{"formula": "Ga2SnF8", "sg": "P-3m1", "xc": "r2SCAN", "electron density-of-states effective mass [m_0]": 1.2, "Nc at 300 K [per cm³]": 3.4e+19, "energy separation to the next conduction band [eV]": 3.53, "hole effective mass [m_0]": 2.8, "mdh* [m_0]": 5.5, "VB effective density of states at 300 K [per cm³]": 3.3e+20}
{"formula": "SrTaSO7", "sg": "Aea2", "xc": "r2SCAN", "theoretical energy gap [eV]": 3.69}
{"formula": "GaN (11-20) (P63mc)/Ba3SiO5 (110) (I4/mcm) junction", "xc": "r²SCAN+rVV10 with HSE06 band edges", "VBO (GaN relative to Ba3SiO5) [eV]": 0.622, "CBO (GaN relative to Ba3SiO5) [eV]": -1.12}
{"formula": "NbOI2Br", "sg": "C2", "xc": "r²SCAN+rVV10", "second-order elastic constant C44 [GPa]": 10.7, "second-order elastic constant C55 [GPa]": 5.7, "second-order elastic constant C66 [GPa]": 8.7, "second-order elastic constant C15 [GPa]": 0.6, "second-order elastic constant C25 [GPa]": 0.4, "second-order elastic constant C35 [GPa]": 0.3}
{"formula": "HfVSe2Te2", "sg": "Cm", "xc": "LDA", "magnetic moment [μB per atom]": 0.21}
{"formula": "K2PbNp3S8", "sg": "R3m", "case": "Np-237 Mossbauer data", "xc": "r²SCAN+rVV10", "isomer shift (IS) at the Np site relative to NpAl2 [mm/s]": -3}
{"formula": "K4AgAuP2", "sg": "C2/m", "xc": "r²SCAN+rVV10", "E_form [eV atom⁻¹]": -0.51}
{"formula": "CoSe2", "sg": "Pnma", "xc": "a Pourbaix diagram (r²SCAN, with tabulated energies of ions and oxides)", "max. dissolved or volatilized atom fraction (O and H not counted, pH 0, E = −0.2 to 0.2 V) [%]": 100, "Pilling–Bedworth ratio for the O-containing solids formed at the material's least stable point from −0.2 to 0.2 V at pH 0": 0.00, "highest energy above the Pourbaix hull at pH 0 for potentials from −0.2 to 0.2 V [eV atom⁻¹]": 0.25}